First-principles data

* Mo on Ge(110): r2SCAN with HSE06 band edges electron barrier 0.493 eV, hole barrier 0.160 eV
* La2O3 (R-3c): PBEsol volume 17.1 Å³/atom; vs observed: La2O3 (Ia-3): volume 18.62 Å³/atom (diffraction)
* M'-YTaO4 (P2/c), -1.5% biaxial strain in the (010) plane: r2SCAN+SOC volume 12.1 Å³/atom; vs observed: unstrained YTaO4 (P2/c): volume 12.25 Å³/atom (diffraction)
* RbTl2CaCl5 (Immm): r2SCAN+rVV10 energy above hull 66 meV/atom, cohesive energy 3.53 eV/atom, density 4.05 g/cm³, formation energy with spin-orbit coupling -1.902 eV/atom
* rhombohedral Bi₂ZnCoO₆ (R3): r2SCAN+U field gradient Vzz (Zn) 2.15 ×10²¹ V/m², field gradient's asymmetry (Zn) 0.00, quadrupole coupling size (Zn) 6.35 MHz, highest NQR line (Zn) 1.90 MHz, field gradient Vzz (Co) -1.26 ×10²¹ V/m², field gradient's asymmetry (Co) 0.00
* film of rock-salt MgO (100) on cubic AlSb (110): r2SCAN+rVV10 work of separation 0.441 J/m², shortest distance across 1.82 Å, interface dipole -2.10 eV
* rhombohedral Tb₇NiI₁₂ (R3̄): HSE06 (remark: 4f moments left out) sizes of the largest moments within atomic spheres (Tb) 0.24 μB, sizes of the largest moments within atomic spheres (Ni) 0.10 μB
* orthorhombic HfNiCu (Cmmm): r²SCAN resistivity times mean free path along worst axis 19.4 ×10⁻¹⁶ Ω m²
* orthorhombic Ti₃O₃N₂ (Cmc2₁), 300 K: r²SCAN lattice thermal conductivity 8.3 W/(m K), isotopically pure lattice thermal conductivity 8.4 W/(m K), lattice thermal conductivity in 100 nm grains 5.2 W/(m K), lattice thermal diffusivity 3.2 mm²/s, isochoric heat capacity 2.61 MJ/(m³ K), heat capacity weighted anharmonic linewidth percent of frequency 2.7
* monoclinic CrP₂ (C2/m): HSE06 calculated band gap 0.00 eV
* trigonal Ni₈Zn (P3̄1m), elements: metals: r2SCAN+rVV10 energy of the cheapest swap of two unlike atoms -0.13 eV
* tetragonal MgCd₄TeS₄ (I4̄): r2SCAN+rVV10 net moment 0.00 μB/atom